First-principles data

crystal & symmetry & method & remark & result & lab value \\
\hline
tetragonal TaBaN$_{2}$ & #129 & r²SCAN & - & highest magnetic moment on any atom 0.09 μB; magnitude of the spin polarisation of the Fermi-level density of states 0.00 % & - \\
monoclinic Zn$_{2}$Ag$_{2}$O$_{5}$ & #5 & r²SCAN & - & highest magnetic moment on any atom 0.57 μB; saturation magnetisation μ_0M_s 0.00 T; magnitude of the spin polarisation of the Fermi-level density of states 0.00 % & - \\
Cu4O3 & I41/amd & r2SCAN+U & - & highest magnetic moment on any atom 0.64 μB; saturation magnetisation μ_0M_s 0.00 T; magnetic energy difference ΔE = E$_{other}$ − E$_{FM}$ (lowest-energy other order) -18 meV per magnetic atom & ordered moment = 0.46 μB (for Cu, on Cu²⁺, the only magnetic site, by neutron diffraction, on a natural single crystal) \\
tetragonal MnLa$_{3}$N$_{5}$ & #140 & r²SCAN & - & highest magnetic moment on any atom 0.83 μB; saturation magnetisation μ_0M_s 0.09 T; magnitude of the spin polarisation of the Fermi-level density of states 100 %; magnetic energy difference ΔE = E$_{other}$ − E$_{FM}$ (lowest-energy other order) 25 meV per magnetic atom & - \\
orthorhombic RuFeY & #74 & r²SCAN & - & highest magnetic moment on any atom 2.84 μB; saturation magnetisation μ_0M_s 0.61 T; magnitude of the spin polarisation of the Fermi-level density of states 15 %; magnetic energy difference ΔE = E$_{other}$ − E$_{FM}$ (lowest-energy other order) 32 meV per magnetic atom & - \\
siderotil (FeSO$_{4}$·5H$_{2}$O) & - & r2SCAN+rVV10 & the magnetic order is undecided & highest magnetic moment on any atom 3.45 μB; saturation magnetisation μ_0M_s 0.26 T; magnetic energy difference ΔE = E$_{other}$ − E$_{FM}$ (lowest-energy other order) 0.0 meV per magnetic atom & - \\
orthorhombic VO$_{2}$ & #31 & r2SCAN+U & - & highest magnetic moment on any atom 0.82 μB; saturation magnetisation μ_0M_s 0.39 T; magnetic energy difference ΔE = E$_{other}$ − E$_{FM}$ (lowest-energy other order) 4 meV per magnetic atom & - \\
Mg7MnO6(AsO4)2 & P3 & r2SCAN+U+rVV10 & - & highest magnetic moment on any atom 2.61 μB; saturation magnetisation μ_0M_s 0.00 T; magnetic energy difference ΔE = E$_{other}$ − E$_{FM}$ (lowest-energy other order) -2 meV per magnetic atom & - \\
trigonal Rh$_{4}$Pu$_{2}$Li$_{3}$ & #164 & r²SCAN & - & highest magnetic moment on any atom 4.33 μB; saturation magnetisation μ_0M_s 0.73 T; magnitude of the spin polarisation of the Fermi-level density of states 93 %; magnetic energy difference ΔE = E$_{other}$ − E$_{FM}$ (lowest-energy other order) 13 meV per magnetic atom & - \\
monoclinic Sc$_{2}$SbTe$_{3}$ & #12 & r2SCAN+rVV10 & the magnetic order is undecided & highest magnetic moment on any atom 0.15 μB; saturation magnetisation μ_0M_s 0.00 T; magnitude of the spin polarisation of the Fermi-level density of states 0.00 %; magnetic energy difference ΔE = E$_{other}$ − E$_{FM}$ (lowest-energy other order) -3 meV per magnetic atom & - \\
NiCoO2 & C2/m & r²SCAN & - & highest magnetic moment on any atom 0.79 μB; saturation magnetisation μ_0M_s 0.00 T & - \\
triclinic Sn$_{4}$CrTi$_{2}$ & #2 & r²SCAN & - & highest magnetic moment on any atom 3.41 μB; saturation magnetisation μ_0M_s 0.00 T; magnitude of the spin polarisation of the Fermi-level density of states 2 %; magnetic energy difference ΔE = E$_{other}$ − E$_{FM}$ (lowest-energy other order) -202 meV per magnetic atom & - \\
CuMgMo2N3 & P1 & r²SCAN & - & highest magnetic moment on any atom 1.20 μB; saturation magnetisation μ_0M_s 0.00 T; magnitude of the spin polarisation of the Fermi-level density of states 0.00 % & - \\
monoclinic Ta$_{9}$Na$_{8}$N$_{18}$ & #12 & r²SCAN & the magnetic order is undecided & highest magnetic moment on any atom 0.14 μB; saturation magnetisation μ_0M_s 0.02 T; magnitude of the spin polarisation of the Fermi-level density of states 23 % & - \\
orthorhombic Sn$_{2}$NiLa$_{3}$ & #62 & r²SCAN & the magnetic order is undecided & highest magnetic moment on any atom 0.12 μB; saturation magnetisation μ_0M_s 0.06 T; magnitude of the spin polarisation of the Fermi-level density of states 53 % & - \\
tetragonal Ni$_{7}$Mn & #123 & r²SCAN & - & highest magnetic moment on any atom 3.54 μB; saturation magnetisation μ_0M_s 1.15 T; magnitude of the spin polarisation of the Fermi-level density of states 73 %; magnetic energy difference ΔE = E$_{other}$ − E$_{FM}$ (lowest-energy other order) 35 meV per magnetic atom & - \\
tetragonal Co$_{3}$Mn & #123 & r²SCAN & - & highest magnetic moment on any atom 3.36 μB; saturation magnetisation μ_0M_s 2.29 T; magnitude of the spin polarisation of the Fermi-level density of states 34 %; magnetic energy difference ΔE = E$_{other}$ − E$_{FM}$ (lowest-energy other order) 205 meV per magnetic atom & Co0.75Mn0.25 (alloy, Fm-3m): ordered moment = 0.6 μB (for Co, average moment), saturation moment per atom = 0.5 μB (magnetisation) \\
KNaNpO3 & C2/m & r²SCAN & the magnetic order is undecided & highest magnetic moment on any atom 2.63 μB; saturation magnetisation μ_0M_s 0.37 T & - \\
monoclinic Ir$_{2}$CoS$_{5}$ & #11 & r2SCAN+rVV10 & - & highest magnetic moment on any atom 1.70 μB; saturation magnetisation μ_0M_s 0.00 T; magnetic energy difference ΔE = E$_{other}$ − E$_{FM}$ (lowest-energy other order) -37 meV per magnetic atom & - \\
tetragonal Ni$_{15}$FeSb$_{4}$ & #123 & r²SCAN & the magnetic order is undecided & highest magnetic moment on any atom 3.24 μB; saturation magnetisation μ_0M_s 0.30 T; magnitude of the spin polarisation of the Fermi-level density of states 7 %; magnetic energy difference ΔE = E$_{other}$ − E$_{FM}$ (lowest-energy other order) 0.0 meV per magnetic atom & - \\
monoclinic Nb$_{5}$TiC$_{4}$ & #12 & r²SCAN & the magnetic order is undecided & highest magnetic moment on any atom 0.16 μB; saturation magnetisation μ_0M_s 0.00 T; magnitude of the spin polarisation of the Fermi-level density of states 0.00 %; magnetic energy difference ΔE = E$_{other}$ − E$_{FM}$ (lowest-energy other order) -2 meV per magnetic atom & - \\
Co5SiP2 & Pbam & r2SCAN+rVV10 & - & highest magnetic moment on any atom 0.95 μB; saturation magnetisation μ_0M_s 0.43 T; magnitude of the spin polarisation of the Fermi-level density of states 34 %; magnetic energy difference ΔE = E$_{other}$ − E$_{FM}$ (lowest-energy other order) 23 meV per magnetic atom & - \\
orthorhombic MoYO$_{3}$ & #62 & r²SCAN & - & highest magnetic moment on any atom 1.50 μB; saturation magnetisation μ_0M_s 0.00 T; magnetic energy difference ΔE = E$_{other}$ − E$_{FM}$ (lowest-energy other order) -156 meV per magnetic atom & - \\
rhombohedral Fe$_{3}$Ag$_{4}$KF$_{14}$ & #166 & r²SCAN & the magnetic order is undecided & highest magnetic moment on any atom 3.94 μB; saturation magnetisation μ_0M_s 0.18 T; magnetic energy difference ΔE = E$_{other}$ − E$_{FM}$ (lowest-energy other order) -73.1 meV per magnetic atom & - \\
rhombohedral RuSc$_{2}$FeTe$_{6}$ & #148 & r2SCAN+rVV10 & - & highest magnetic moment on any atom 3.49 μB; saturation magnetisation μ_0M_s 0.00 T; magnitude of the spin polarisation of the Fermi-level density of states 0.00 %; magnetic energy difference ΔE = E$_{other}$ − E$_{FM}$ (lowest-energy other order) -6 meV per magnetic atom & - \\
tetragonal Fe$_{2}$SrSi$_{2}$ & #139 & r²SCAN & - & highest magnetic moment on any atom 2.46 μB; saturation magnetisation μ_0M_s 0.00 T; magnitude of the spin polarisation of the Fermi-level density of states 0.00 %; magnetic energy difference ΔE = E$_{other}$ − E$_{FM}$ (lowest-energy other order) -45.3 meV per magnetic atom & - \\
Ti2Pb & P63/mmc & r²SCAN & - & highest magnetic moment on any atom 1.03 μB; saturation magnetisation μ_0M_s 0.00 T; magnitude of the spin polarisation of the Fermi-level density of states 0.00 %; magnetic energy difference ΔE = E$_{other}$ − E$_{FM}$ (lowest-energy other order) -33 meV per magnetic atom & - \\
monoclinic Ni$_{3}$MnGe$_{2}$ & #11 & r²SCAN & - & highest magnetic moment on any atom 3.62 μB; saturation magnetisation μ_0M_s 0.00 T; magnitude of the spin polarisation of the Fermi-level density of states 0.00 %; magnetic energy difference ΔE = E$_{other}$ − E$_{FM}$ (lowest-energy other order) -9 meV per magnetic atom & - \\
orthorhombic ScFeZn$_{2}$O$_{5}$ & #62 & r2SCAN+U & - & highest magnetic moment on any atom 3.82 μB; saturation magnetisation μ_0M_s 0.00 T; magnetic energy difference ΔE = E$_{other}$ − E$_{FM}$ (lowest-energy other order) -131 meV per magnetic atom & - \\
Pr4Mn8GeSi3C4 & P4mm & r²SCAN & 4f moments left out & highest magnetic moment on any atom 2.89 μB; saturation magnetisation μ_0M_s 0.00 T; magnitude of the spin polarisation of the Fermi-level density of states 0.00 %; magnetic energy difference ΔE = E$_{other}$ − E$_{FM}$ (lowest-energy other order) -122 meV per magnetic atom & - \\
Fe3GaO6 & P-1 & HSE06 & - & highest magnetic moment on any atom 4.00 μB; saturation magnetisation μ_0M_s 0.00 T; magnetic energy difference ΔE = E$_{other}$ − E$_{FM}$ (lowest-energy other order) -168 meV per magnetic atom & - \\
triclinic Ag$_{16}$Hg$_{8}$Ge$_{7}$RuO$_{32}$ & #1 & r²SCAN & the magnetic order is undecided & highest magnetic moment on any atom 0.41 μB; saturation magnetisation μ_0M_s 0.01 T; magnitude of the spin polarisation of the Fermi-level density of states 0.00 %; magnetic energy difference ΔE = E$_{other}$ − E$_{FM}$ (lowest-energy other order) 0.0 meV per magnetic atom & - \\